crystal; space group; system; experimental value; theory; remark; result
B1 Ga1 N1 P1; P3m1; (0001) plane strained biaxially by -1.5%; -; PBEsol; -; "a-axis lattice constant 3.132 angstrom; unit-cell edge length c 5.371 angstrom; crystallographic density D_x 4.568 g cm⁻³; mean NN distance 1.761 angstrom; shortest P–X distance (X in the first shell) 1.954 angstrom; maximum distance from P to its first-shell neighbors 1.954 angstrom"
In1 N6 Sc5; P2/m; -; -; PBEsol; -; "a-axis lattice constant 5.508 angstrom; b lattice parameter 3.185 angstrom; unit-cell edge length c 7.778 angstrom"
wurtzite ZnO; P63mc; +1.2% biaxial strain in the (0001) plane; "unstrained ZnO (P63mc): density 5.606 g/cm³ (bulk); unstrained ZnO (zincite, P63mc): a = 3.25, c = 5.19 Å"; PBEsol; -; "a-axis lattice constant 3.270 angstrom; unit-cell edge length c 5.150 angstrom; crystallographic density D_x 5.667 g cm⁻³; mean NN distance 1.978 angstrom; shortest Zn–X distance (X in the first shell) 1.978 angstrom; maximum distance from Zn to its first-shell neighbors 1.985 angstrom"
K1 Li1 Te1; P4/nmm; -1% uniaxial deformation along [001]; unstrained K1 Li1 Te1 (P4/nmm): a = 4.839, c = 7.717 Å (diffraction); PBEsol; -; "a-axis lattice constant 4.789 angstrom; unit-cell edge length c 7.570 angstrom; crystallographic density D_x 3.322 g cm⁻³; mean NN distance 3.051 angstrom; shortest Li–X distance (X in the first shell) 2.834 angstrom; maximum distance from Li to its first-shell neighbors 2.834 angstrom"
Ge3N4; I-43d; -; Ge3N4 (rhombohedral, R-3): density 5.25 g/cm³ (pycnometry); PBE; -; "a-axis lattice constant 6.874 angstrom; crystallographic density D_x 5.602 g cm⁻³; mean NN distance 1.864 angstrom; average distance from Ge to its 4 nearest neighbors 1.864 angstrom"
geikielite (magnesium titanate); R-3; at 5 GPa; "MgTiO3 (R-3) at ambient pressure: density 3.89 g/cm³; MgTiO3 (ilmenite, R-3) at ambient pressure: a = 5.054, c = 13.898 Å (ceramic, hexagonal setting, X-ray diffraction)"; PBEsol; -; "a-axis lattice constant 5.013 angstrom; unit-cell edge length c 13.68 angstrom; crystallographic density D_x 4.021 g cm⁻³; mean NN distance 1.890 angstrom; shortest Ti–X distance (X in the first shell) 1.857 angstrom; maximum distance from Ti to its first-shell neighbors 2.078 angstrom"
Al3In; R-3m; Sn substituting for In, under -1.5% of biaxial strain in the (111) plane, 25% Sn; -; PBE; -; a-axis lattice constant 5.923 angstrom
B2PSb; P-4m2; -; -; PBEsol; -; "a-axis lattice constant 3.432 angstrom; unit-cell edge length c 4.920 angstrom; crystallographic density D_x 4.996 g cm⁻³; mean NN distance 2.065 angstrom; shortest Sb–X distance (X in the first shell) 2.217 angstrom; maximum distance from Sb to its first-shell neighbors 2.217 angstrom"
O4 Ta1 W1; Cmmm; (001) plane strained biaxially by +2%; -; PBE; -; "a-axis lattice constant 7.195 angstrom; b lattice parameter 7.240 angstrom; unit-cell edge length c 2.753 angstrom; crystallographic density D_x 9.930 g cm⁻³; mean NN distance 2.045 angstrom; shortest Ta–X distance (X in the first shell) 2.070 angstrom"
ordered GaTe0.5Se0.5; R3m; -; -; PBE+D3(BJ); -; "a-axis lattice constant 3.941 angstrom; unit-cell edge length c 24.35 angstrom"
Cd2AsI; -; sheet, two layers, parallel, I over a hollow; -; PBE+D3(BJ); -; "a-axis lattice constant 4.503 angstrom; mean NN distance 2.691 angstrom; vertical height h between the lowest and highest atoms 11.38 angstrom; distance between the centres of the two layers 7.257 angstrom"
Mo2CSi; P-6m2; -; -; PBEsol; -; "a-axis lattice constant 2.954 angstrom; unit-cell edge length c 6.498 angstrom; crystallographic density D_x 7.842 g cm⁻³; mean NN distance 2.280 angstrom"
rocksalt yttrium monoselenide; Fm-3m; -; a = 5.701 Å (powder X-ray diffraction); PBEsol; -; "a-axis lattice constant 5.689 angstrom; crystallographic density D_x 6.055 g cm⁻³; mean NN distance 2.845 angstrom; shortest Se–X distance (X in the first shell) 2.845 angstrom; maximum distance from Se to its first-shell neighbors 2.845 angstrom"
Al2 Ba3 Si2; Immm; -; a = 4.204, b = 5.081, c = 19.57 Å (diffraction, on the paper's own axes); r2SCAN; -; "a-axis lattice constant 4.306 angstrom; b lattice parameter 5.141 angstrom; unit-cell edge length c 19.96 angstrom; crystallographic density D_x 3.925 g cm⁻³; mean NN distance 2.970 angstrom"
RbCuMnS2; I-4m2; -; -; PBEsol; -; "a-axis lattice constant 3.877 angstrom; unit-cell edge length c 13.42 angstrom; crystallographic density D_x 4.411 g cm⁻³; mean NN distance 2.565 angstrom; shortest Cu–X distance (X in the first shell) 2.356 angstrom; maximum distance from Cu to its first-shell neighbors 2.356 angstrom"
Nb2O5 (niobium pentoxide); Pmm2; (001) plane strained biaxially by +4.5%; unstrained Nb2O5 (phase not stated): density 4.55 g/cm³; PBE; -; "a-axis lattice constant 4.012 angstrom; b lattice parameter 7.749 angstrom; unit-cell edge length c 6.076 angstrom; crystallographic density D_x 4.674 g cm⁻³; mean NN distance 1.971 angstrom; shortest O–X distance (X in the first shell) 1.911 angstrom"
hexagonal molybdenum phosphide; -; -; a = 3.23 Å (hP2), density 7.34 g/cm³; PBEsol; -; "a-axis lattice constant 3.207 angstrom; unit-cell edge length c 3.173 angstrom; crystallographic density D_x 7.459 g cm⁻³; mean NN distance 2.438 angstrom; shortest Mo–X distance (X in the first shell) 2.438 angstrom; maximum distance from Mo to its first-shell neighbors 2.438 angstrom"
Fe1 Sb1 V1; F-43m; -; a = 5.826 Å (polycrystal, 300 K, powder XRD); PBEsol; -; "a-axis lattice constant 5.722 angstrom; crystallographic density D_x 8.102 g cm⁻³; mean NN distance 2.478 angstrom; shortest Fe–X distance (X in the first shell) 2.478 angstrom; maximum distance from Fe to its first-shell neighbors 2.478 angstrom"
B2 W0.5Mo0.5; -; -; -; PBEsol; -; "a-axis lattice constant 3.143 angstrom; crystallographic density D_x 14.97 g cm⁻³; mean NN distance 2.722 angstrom"
Mo1 Nb1 S8 W2; Pmm2; -; -; r²SCAN+D3(BJ); -; "a-axis lattice constant 3.212 angstrom; b lattice parameter 12.23 angstrom; unit-cell edge length c 5.572 angstrom"
bcc rubidium; -; -; a = 5.63 Å (bcc), density 1.53 g/cm³ (cubic); PBEsol; -; "a-axis lattice constant 5.570 angstrom; crystallographic density D_x 1.643 g cm⁻³; mean NN distance 4.824 angstrom; shortest Rb–X distance (X in the first shell) 4.824 angstrom; maximum distance from Rb to its first-shell neighbors 4.824 angstrom"
fcc calcium; -; -; a = 5.58 Å, density 1.53 g/cm³ (298 K, from structural data); PBEsol; -; "a-axis lattice constant 5.455 angstrom; crystallographic density D_x 1.639 g cm⁻³; mean NN distance 3.858 angstrom; shortest Ca–X distance (X in the first shell) 3.858 angstrom; maximum distance from Ca to its first-shell neighbors 3.858 angstrom"
Ge1 N4 Si1 Sn1; Pm; -; -; PBE; -; "a-axis lattice constant 8.221 angstrom; b lattice parameter 3.153 angstrom; unit-cell edge length c 8.271 angstrom"
GaAlSb2; P-4m2; -; -; r2SCAN; -; "a-axis lattice constant 4.360 angstrom; unit-cell edge length c 6.148 angstrom; crystallographic density D_x 4.834 g cm⁻³; mean NN distance 2.665 angstrom; shortest Ga–X distance (X in the first shell) 2.663 angstrom; maximum distance from Ga to its first-shell neighbors 2.663 angstrom"
rhombohedral aluminum carbide; R-3m; at 4 GPa; "Al4C3 (D71, R-3m) at ambient pressure: density 2.95 g/cm³; Al4C3 (D7_1, R-3m) at ambient pressure: a = 3.338, c = 25.117 Å"; PBEsol; -; "a-axis lattice constant 3.314 angstrom; unit-cell edge length c 24.79 angstrom; crystallographic density D_x 3.043 g cm⁻³; mean NN distance 1.951 angstrom; shortest C–X distance (X in the first shell) 1.906 angstrom; maximum distance from C to its first-shell neighbors 2.152 angstrom"
ordered Mg0.5Zn0.5Se; R-3m; -; -; PBEsol; -; "a-axis lattice constant 3.793 angstrom; unit-cell edge length c 18.59 angstrom; crystallographic density D_x 5.326 g cm⁻³; mean NN distance 2.664 angstrom"
monoclinic lanthanum tantalate; -; molybdenum-on-tantalum substitution, 1 out of 4; -; PBE; -; "a-axis lattice constant 7.748 angstrom; b lattice parameter 5.567 angstrom; unit-cell edge length c 7.861 angstrom; mean dopant-site bond length (CN = 6) 1.992 angstrom; volumetric strain based on volume per atom -0.397 %"
body-centered cubic strontium; -; -; a = 4.85 Å (γ (bcc), high-temperature phase), density 2.52 g/cm³ (γ, bcc, high-temperature phase, actual measurement temperature unclear); PBEsol; -; "a-axis lattice constant 4.672 angstrom; crystallographic density D_x 2.854 g cm⁻³; mean NN distance 4.046 angstrom; average distance from Sr to its 8 nearest neighbors 4.046 angstrom"
CsCl-type YTl; -; -; a = 3.751 Å (CsCl type, 298 K); PBEsol; -; "a-axis lattice constant 3.736 angstrom; crystallographic density D_x 9.338 g cm⁻³; mean NN distance 3.236 angstrom; average distance from Tl to its 8 nearest neighbors 3.236 angstrom"
AlB2-type hafnium diboride; P6/mmm; at 5 GPa; "HfB2 (P6/mmm) at ambient pressure: density 11.01 g/cm³; HfB2 (hexagonal, P6/mmm) at ambient pressure: a = 3.141 Å"; PBEsol; -; "a-axis lattice constant 3.110 angstrom; unit-cell edge length c 3.431 angstrom; crystallographic density D_x 11.56 g cm⁻³; mean NN distance 2.025 angstrom; shortest B–X distance (X in the first shell) 1.796 angstrom; maximum distance from B to its first-shell neighbors 1.796 angstrom"
SiO2 (silica); Ima2; -; -; PBEsol; doubtful; "a-axis lattice constant 9.872 angstrom; b lattice parameter 8.607 angstrom"
rhombohedral sodium azide; -; (0001) plane strained biaxially by -1.6%; "unstrained NaN3 (F5_1, trigonal, R-3m): density 1.846 g/cm³; unstrained NaN3 (NaHF2 type, R-3m): a = 3.63, c = 15.2 Å (hexagonal axes)"; r2SCAN; -; "a-axis lattice constant 3.530 angstrom; unit-cell edge length c 15.37 angstrom; crystallographic density D_x 1.952 g cm⁻³; mean NN distance 1.500 angstrom; shortest Na–X distance (X in the first shell) 2.463 angstrom; maximum distance from Na to its first-shell neighbors 2.463 angstrom"